DFT results

orthorhombic Bi4O12Ti3 in No. 41; r²SCAN; theoretical bandgap: 2.91 eV [experimental value: band gap 3.33 eV (orthorhombic layered perovskite (Aurivillius), powder, UV-vis diffuse reflectance spectroscopy)]
tetragonal CaCoF4 in No. 88; HISS; theoretical bandgap: 7.04 eV
Cu4CoBr6F in Cm; r2SCAN+U; theoretical bandgap: 0.00 eV
hexagonal ScTe in No. 187; LAK; theoretical bandgap: 0.00 eV